First-principles data

r2SCAN run on L10 PdNi (space group P4/mmm, no. 123) finished: largest atomic moment = 0.96 μB, magnetisation = 0.55 T, size of the spin polarisation at Fermi level = 80 %, lead of parallel spins over the best other order = 59 meV per magnetic atom
r2SCAN run on Co2Ge (space group Pnma, no. 62) finished: largest atomic moment = 1.20 μB, magnetisation = 0.58 T, size of the spin polarisation at Fermi level = 45 %, lead of parallel spins over the best other order = 5 meV per magnetic atom
r2SCAN+U run on V3LiO4 (space group P2_1, no. 4) finished: largest atomic moment = 2.11 μB, magnetisation = 0.00 T, lead of parallel spins over the best other order = -241 meV per magnetic atom
r2SCAN+U run on OsMn3O6 (space group R3, no. 146) finished: largest atomic moment = 4.01 μB, magnetisation = 1.17 T, size of the spin polarisation at Fermi level = 100 %, lead of parallel spins over the best other order = 31 meV per magnetic atom
r2SCAN run on BaCoO2 (space group P3121) finished: largest atomic moment = 2.22 μB, magnetisation = 0.00 T
r2SCAN run on MnCoBe4 (space group F-43m) finished: largest atomic moment = 3.19 μB, magnetisation = 0.93 T, size of the spin polarisation at Fermi level = 59 %, lead of parallel spins over the best other order = 129.6 meV per magnetic atom
r2SCAN+U+rVV10 run on MoGaI2Br4 (space group Pmma, no. 51) finished: largest atomic moment = 2.25 μB, magnetisation = 0.00 T, lead of parallel spins over the best other order = -173 meV per magnetic atom
r2SCAN run on VOsRuO6 (space group P4_2nm, no. 102) finished: largest atomic moment = 1.07 μB, magnetisation = 0.24 T, size of the spin polarisation at Fermi level = 8 %
r2SCAN+U+rVV10 run on MoK3Cl5 (space group Cmcm, no. 63) finished: largest atomic moment = 2.89 μB, magnetisation = 0.00 T, lead of parallel spins over the best other order = -28 meV per magnetic atom
r2SCAN+U run on VTcF7 (space group Cmmm) finished: largest atomic moment = 1.54 μB, magnetisation = 0.00 T, lead of parallel spins over the best other order = -49 meV per magnetic atom
r2SCAN run on Ni5Sc (space group P6/mmm, no. 191) finished: largest atomic moment = 0.52 μB, magnetisation = 0.30 T, size of the spin polarisation at Fermi level = 51 %, lead of parallel spins over the best other order = 24 meV per magnetic atom
r2SCAN run on GdIr2Si2 (space group I4/mmm) finished: largest atomic moment = 7.11 μB, magnetisation = 0.00 T, size of the spin polarisation at Fermi level = 0.0 %, lead of parallel spins over the best other order = -28 meV per magnetic atom
r2SCAN+U run on orthorhombic FeLiO2 (space group Pmmn, no. 59) finished: largest atomic moment = 3.90 μB, magnetisation = 0.00 T, lead of parallel spins over the best other order = -97 meV per magnetic atom [measured: FeLiO2 (tetragonal, I41/amd): ordered moment 4.5 μB (for Fe, 77 K)]
r2SCAN+rVV10 run on MoO3H3 (space group P1, no. 1) finished: largest atomic moment = 0.93 μB, magnetisation = 0.00 T
r2SCAN run on LuY2Fe3Al3 (space group R-3m) finished: largest atomic moment = 2.59 μB, magnetisation = 0.00 T, size of the spin polarisation at Fermi level = 0.0 %, lead of parallel spins over the best other order = -29 meV per magnetic atom
r2SCAN+U run on TcFeBa2O6 (space group P4/mmm, no. 123) finished: largest atomic moment = 3.94 μB, magnetisation = 0.00 T, size of the spin polarisation at Fermi level = 0.0 %, lead of parallel spins over the best other order = -94.5 meV per magnetic atom
r2SCAN run on Co4LuB4 (space group P4_2/nmc, no. 137) finished: largest atomic moment = 0.67 μB, size of the spin polarisation at Fermi level = 40 %
r2SCAN run on Cr2Gd2C3 (space group C2/m, no. 12) (remark: the magnetic order is undecided) finished: largest atomic moment = 6.97 μB, magnetisation = 0.05 T, size of the spin polarisation at Fermi level = 3 %, lead of parallel spins over the best other order = -9 meV per magnetic atom
r2SCAN run on NpLi2N2 (space group P-3m1, no. 164) finished: largest atomic moment = 2.70 μB, magnetisation = 0.00 T, lead of parallel spins over the best other order = -1 meV per magnetic atom
r2SCAN run on Sc2Mn3Be (space group Pmma) finished: largest atomic moment = 3.40 μB, magnetisation = 0.00 T, size of the spin polarisation at Fermi level = 0.0 %
r2SCAN+rVV10 run on MnCuNa2Cl6 (space group P2_1/c, no. 14) finished: largest atomic moment = 4.30 μB, magnetisation = 0.00 T, lead of parallel spins over the best other order = -6.6 meV per magnetic atom
r2SCAN+rVV10 run on VRh5Te2S2 (space group P4mm, no. 99) finished: largest atomic moment = 1.87 μB, magnetisation = 0.00 T, size of the spin polarisation at Fermi level = 0.0 %, lead of parallel spins over the best other order = -56 meV per magnetic atom
r2SCAN run on AlCo4Fe2Ti (space group P4/mmm, no. 123) finished: largest atomic moment = 3.07 μB, magnetisation = 1.33 T, size of the spin polarisation at Fermi level = 58 %, lead of parallel spins over the best other order = 296 meV per magnetic atom
r2SCAN run on Zn12MoLa (space group Fm-3c, no. 226) (remark: the magnetic order is undecided) finished: largest atomic moment = 1.59 μB, magnetisation = 0.15 T, size of the spin polarisation at Fermi level = 6 %
r2SCAN+rVV10 run on Al2AgCl8 (space group C2/m, no. 12) (remark: the magnetic order is undecided) finished: largest atomic moment = 0.38 μB, magnetisation = 0.00 T, lead of parallel spins over the best other order = -1 meV per magnetic atom
r2SCAN+U run on Fe3Li3Te2O12 (space group P1, no. 1) finished: largest atomic moment = 3.94 μB, magnetisation = 0.27 T, lead of parallel spins over the best other order = -84 meV per magnetic atom
r2SCAN+U run on VFe5Li3F18 (space group P321, no. 150) finished: largest atomic moment = 4.08 μB, magnetisation = 0.76 T, lead of parallel spins over the best other order = -6 meV per magnetic atom
r2SCAN+U+rVV10 run on NiTlCl3 (space group Pm-3m, no. 221) finished: largest atomic moment = 1.63 μB, magnetisation = 0.00 T, lead of parallel spins over the best other order = -145 meV per magnetic atom
r2SCAN+U run on FeCoCa2O6 (space group R-3, no. 148) finished: largest atomic moment = 3.08 μB, magnetisation = 0.77 T, lead of parallel spins over the best other order = 23 meV per magnetic atom
r2SCAN+rVV10 run on ZnMn2Sr3P4 (space group P3m1, no. 156) finished: largest atomic moment = 3.93 μB, magnetisation = 0.00 T, size of the spin polarisation at Fermi level = 95 %, lead of parallel spins over the best other order = -332 meV per magnetic atom
r2SCAN+U run on FeCoSr2O6 (space group P4/mmm, no. 123) finished: largest atomic moment = 3.55 μB, magnetisation = 0.00 T, size of the spin polarisation at Fermi level = 0.0 %, lead of parallel spins over the best other order = -4.3 meV per magnetic atom [measured: SrFe0.5Co0.5O3 (alloy, Pm-3m): saturation moment per atom 0.6 μB]
r2SCAN+U run on MnLiAsO4 (space group Cmcm, no. 63) finished: largest atomic moment = 4.24 μB, magnetisation = 0.00 T, lead of parallel spins over the best other order = -16 meV per magnetic atom